Computed values

formula  symmetry  system  method  remark  result  observed
K2NiF4-type dicalcium silicate  -  +1% biaxial strain in the (100) plane  rigid-ion Morse (force field)  -  cell volume per atom 11.1 Å^3/atom  unstrained Ca2SiO4 (P21/c): volume 12.33 Å³/atom (diffraction)
Li₈Ta₂O₉  P-1  F_O center, site 2i at 0.02 0.35 0.86  r²SCAN with HSE06 band edges  further charges may be stable  unpaired electron count at charge +1 0.00; unpaired electron count at charge 0 1  -
GaGeAsSe  P3m1  at 600 K  r²SCAN+rVV10  -  100 × F_cubic/F_harmonic at classical thermal displacements 23; % of heat-carrying phonon scattering from 4ph processes 15; 100 × κC/(κP + κC) 1  -
ScTiMn₄  F-43m  -2% biaxial strain in the (111) plane  PET-OMat-S (machine-learned potential)  -  lowest Γ-point phonon frequency excluding acoustic modes (imaginary reported as negative) 168.9 cm⁻¹  -
amorphous Si0.6Ta0.4O1.89N0.21 on GaN  -  -  r²SCAN with hybrid band edges  a learned potential made the glass; this method failed a lab check: barrier for electrons  electron tunneling barrier 2.047 eV  -
TbMg (100) (Pm-3m) grown on Li₂O (111) (Fm-3m)  -  -  r²SCAN+rVV10  this method failed a lab check: work of separation  work of separation W_sep 0.699 J/m^2  -
Cs2SO4  Pnma  interstitial O  r²SCAN with HSE06 band edges  -  unpaired electron count at charge +1 1; unpaired electron count at charge 0 0.00; unpaired electron count at charge -1 1; unpaired electron count at charge -2 0.00  -
In2Ga2As3Sb  Amm2  -  r2SCAN  -  crystal density 5.477 g cm⁻³; average nearest-neighbor distance ⟨dNN⟩ 2.551 Å; a-axis length 4.224 Å; cell parameter along the b axis 8.498 Å; lattice constant c 12.09 Å; average As-site bond length (4 nearest neighbors) 2.577 Å  -
TaW2Ti  Imm2  -  PBEsol  without LO-TO splitting  ω_max(Γ) 265 cm⁻¹  -
α-calcium chromite  -  -  r²SCAN+U  -  compression modulus 142 GPa  CaCr2O4 (Pnma): bulk modulus 183 GPa (295 K, synchrotron X-ray diffraction to 16.2 GPa)
SrY₂CrN₄  Cmcm  -  r2SCAN  -  shear modulus G 78.7 GPa; Young's modulus 198 GPa; Poisson ratio (ν) 0.26; crystal density 5.25 g cm⁻³; bulk modulus (K) 136 GPa; universal anisotropy index (5G_V/GR + KV/KR − 6) 0.27  -
CsGdCr2O8  P-3m1  -  r2SCAN  -  Cs-site Vzz -3.27 ×10²¹ V/m²; η of the EFG at Cs 0.00; unsigned quadrupole coupling constant (QCC) of Cs 0.271 MHz; Cs NQR frequency ν_NQR (highest line) 0.058 MHz; Gd-site Vzz -8.66 ×10²¹ V/m²; η of the EFG at Gd 0.00  -